DFT results

BeZrN2 (space group Pnma)
functional: r²SCAN
energy above competing phases: 43 meV/atom

Co2NiSi6 (space group I4/mmm), (100) surface, 5.6 Å film
functional: LDA
remark: doubtful: it includes the strain energy of another functional's geometry
surface energy: 2.02 J/m2

Li2Mn3O(BO3)2 (space group Cc)
functional: r²SCAN
largest atomic moment: 4.02 μB
magnetisation: 0.00 T
lead of parallel spins over the best other order: -133 meV per magnetic atom

CuCo2InTe4 (space group I-42m)
functional: r²SCAN+rVV10
theoretical band gap: 0.86 eV

USiB (space group Imma), no spin
functional: r²SCAN
formation energy: -0.27 eV/atom

HgAs2O6 (space group P-31m)
functional: PET-OMAD-S (machine-learned potential)
shear modulus (Hill average): 42.41 GPa
Young's modulus (Hill average): 114.9 GPa
elastic constant C11: 287.0 GPa
elastic constant C12: 138.8 GPa
elastic constant C13: 72.79 GPa
elastic constant C33: 146.6 GPa

Ga3Se2S (space group Cm), two-dimensional (2D) nanosheet, 1 layer
functional: GGA-PBE
theoretical band gap: 2.15 eV

AgMoO2(AsO4) (space group P212121)
functional: r²SCAN
theoretical Kane energy of the transition across the least direct gap: 0.01 eV

LaThBe4Si4 (space group P4/mmm)
functional: r²SCAN
formation energy: -0.35 eV/atom

TlAgHgTe2 (space group Pnma)
functional: r²SCAN+rVV10
shear modulus: 13 GPa
Young's modulus: 34 GPa

CsSb2Se4 (space group P-1)
functional: an optimally tuned hybrid (PBE-based)
tuned share of exact exchange at short range: 29.3 %
spread of the Wannier function that it's tuned on: 2.72 Å²

CsLaZnTe3 (space group Cmcm)
functional: PET-MAD-S 1.6 (machine-learned potential)
bulk modulus: 17 GPa

Rb2CrO3 (space group Cmcm)
functional: r²SCAN+U
lead of parallel spins over the best other order: -86.4 meV per magnetic atom

BaPbCl4 (space group P21/m)
functional: r²SCAN+rVV10
static dielectric constant: 23.9

RbZn4P3 (space group P4/mmm)
functional: HSE06
theoretical band gap: 0.95 eV

CsYZnTe3 (space group Cmcm)
functional: r²SCAN
bulk modulus: 20 GPa

orthorhombic dicalcium stannide
functional: r²SCAN
formation energy: -0.77 eV/atom

RaBaReO4 (space group I4mm)
functional: r²SCAN
largest atomic moment: 1.24 μB
magnetisation: 0.00 T
lead of parallel spins over the best other order: -500 meV per magnetic atom

AuBr (aurous bromide) (space group I41/amd)
functional: GW (G₀W₀@PBE)
theoretical smallest direct gap: 3.367 eV

B2 ruthenium monoaluminide (space group Pm-3m)
functional: GGA-PBE
bulk modulus: 204 GPa
lab value: bulk modulus 208 GPa (polycrystal, experimental column of Table 8)

NbMo (space group Cmm2)
functional: PET-OMat-S (machine-learned potential)
remark: without LO-TO splitting
highest zone-center phonon: 235 cm-1

TaVC2 (space group P3m1), on the lattice of TaSiC2
functional: r²SCAN
resistivity times mean free path, ρλ (in the basal plane): 13.21 10⁻¹⁶ Ω m²
resistivity times mean free path, ρλ (along c): 5.120 10⁻¹⁶ Ω m²

double perovskite Sr2CaTeO6
functional: r²SCAN
volume: 13.9 Å³/atom
lab value: volume 13.91 Å³/atom (diffraction)

PdAu2Hg (space group P4/mmm)
functional: GGA-PBEsol
phonon-limited resistivity at 300 K along the best direction: 3.78 μΩ cm
ratio of the highest to the lowest resistivity by direction: 2.57
phonon-limited resistivity at 77 K by Ziman's formula: 1.00 μΩ cm
rise of the phonon-limited resistivity with temperature at 300 K: 0.34 % per K
Drude lifetime of the electrons at 300 K: 31.9 fs
plasma energy in PBEsol: 5.69 eV

TaWCo6 (space group P-6m2)
functional: r²SCAN
remark: without LO-TO splitting
highest zone-center phonon: 313 cm-1

Sr2CuAlO4 (space group P4/mmm)
functional: r²SCAN+rVV10
formation energy: -2.72 eV/atom

CdZnSe2 (space group P-4m2), at 6 GPa
functional: MS2
theoretical band gap: 1.39 eV
lab value: CdZnSe2 (alloy, F-43m) at ambient pressure: band gap 2.1 eV (experimental value quoted from Adachi's 2009 compilation)

D022 vanadium trialuminide (space group I4/mmm), at 12 GPa
functional: r²SCAN
lattice constant a: 3.649 Å
lattice constant c: 8.026 Å
density: 4.099 g/cm³
mean distance to the nearest neighbour: 2.580 Å
shortest distance from Al to its first shell of neighbours: 2.580 Å
longest distance from Al to its first shell of neighbours: 2.712 Å
lab value: VAl3 (I4/mmm) at ambient pressure: a = 3.78, c = 8.321 Å (diffraction)

CuAu-ordered Ga2AsP
functional: GGA-PBEsol
bulk modulus: 77 GPa

Sm2MnMoO6 (space group P21/c)
functional: r²SCAN+U
volume: 12.6 Å³/atom

MnO(OH) (manganese(III) oxide hydroxide) (space group Cm)
functional: r²SCAN
volume: 9.2 Å³/atom
lab value: MnO(OH) (Pnma): volume 8.72 Å³/atom (diffraction)

Na2AgBi (space group P63/mmc)
functional: r²SCAN
volume: 27.1 Å³/atom